Computed values

TaAgAl (P21/m) / r²SCAN / plasma frequency: 4.38 eV / rms Fermi velocity: 5.16 ×10⁵ m/s / resistivity times mean free path: 14.0 ×10⁻¹⁶ Ω m² / lowest plasma frequency: 3.87 eV / highest plasma frequency: 5.08 eV / resistivity times mean free path along best axis: 10.6 ×10⁻¹⁶ Ω m²
Ba2Ga6O11 (Pnnm, #58), missing O atom, site 8h at 0.18 0.55 0.16 / r2SCAN with HSE06 band edges (remark: further charges may be stable) / zero phonon line (hole capture at charge 0): 2.68 eV / relaxation energy (hole capture at charge 0): 1.24 eV / mean phonon energy (hole capture at charge 0): 52 meV / lower bound on the Huang Rhys factor (hole capture at charge 0): 23.7 / classical barrier to nonradiative capture (hole capture at charge 0): 0.42 eV / emission peak if radiative (hole capture at charge 0): 1.44 eV
GaP (gallium phosphide) (P42/mnm, #136) / r²SCAN / density: 3.91 g/cm³ / energy above competing phases: 91 meV/atom / cohesive energy: 3.55 eV/atom [expt.: GaP (F-43m): density = 4.13 g/cm³ (theoretical density), cohesive energy = 3.61 eV per atom (with the zero-point energy taken out)]
Ba8AuSb5 (I-4) / HSE06 / calculated least direct gap: 1.30 eV / calculated band gap with spin-orbit coupling: 0.91 eV / calculated least direct gap with spin-orbit coupling: 1.06 eV
SnCd2STe2 (P-3m1, #164), on the lattice of SnGe2STe2 / mBEEF / density of states within about 0.2 eV of the Fermi level: 0.151 states/eV per atom
ilmenite-type CaSnO3(0001) with a fcc Ag(111) overlayer / r2SCAN+rVV10 (remark: this method failed a lab check: work of separation) / work of separation: 0.623 J/m²
Zr3Al (Pm-3m) / r²SCAN / states at the Fermi level per eV per atom of its element (Zr 4d): 0.75 / states at the Fermi level per eV per atom of its element (Al 3p): 0.20
Y4IrAg (F-43m, #216) / r²SCAN / absorption of a small sphere in water (400 to 700 nm): 16 μm²/μm³ / absorption of a small sphere in water (700 to 1350 nm): 5.4 μm²/μm³
YSb4Te7 (P-3m1, #164) / r2SCAN+rVV10 / electrons per atom (filled shells, Te 5p): 4.3 / band centre from the Fermi level (filled shells, Te 5p): -3.58 eV
Mg2Pb3SSe4 (R3m, #160) / PET-OMat-S (machine-learned potential) / volume: 33.4 Å³ per atom
Ca2GaIrO6 (P21/c, #14) / r²SCAN / electron mass (at 13° from the normal to the bc plane): 3.9 m_e / electron mass (at 13° from c): 9.8 m_e / electron mass (along b): 47 m_e
Li6UO6 (hexalithium uranate) (R-3m, #166) / DD-RSH-CAM / calculated smallest direct gap: 6.581 eV
NaPdZr2F11 (C2/m, #12) / r²SCAN / quadrupole coupling size (Zr): 31.5 MHz / highest NQR line (Zr): 8.75 MHz
NaCa3RuO6 (R-3c, #167) / r²SCAN / field gradient Vzz (O): 5.86 ×10²¹ V/m² / field gradient's asymmetry (O): 0.13 / quadrupole coupling size (O): 3.62 MHz / highest NQR line (O): 1.08 MHz
ordered Mg2Ta0.5Nb0.5N3 (C2, #5) / PBEsol / bulk modulus: 192 GPa
Cu4PtO5 (P2/m) / r2SCAN shifted to the HSE06 gap / refractive index at 589 nm (at 50° from c): 2.86 / refractive index at 589 nm (along b): 3.44 / refractive index at 589 nm (at 40° from a): 3.66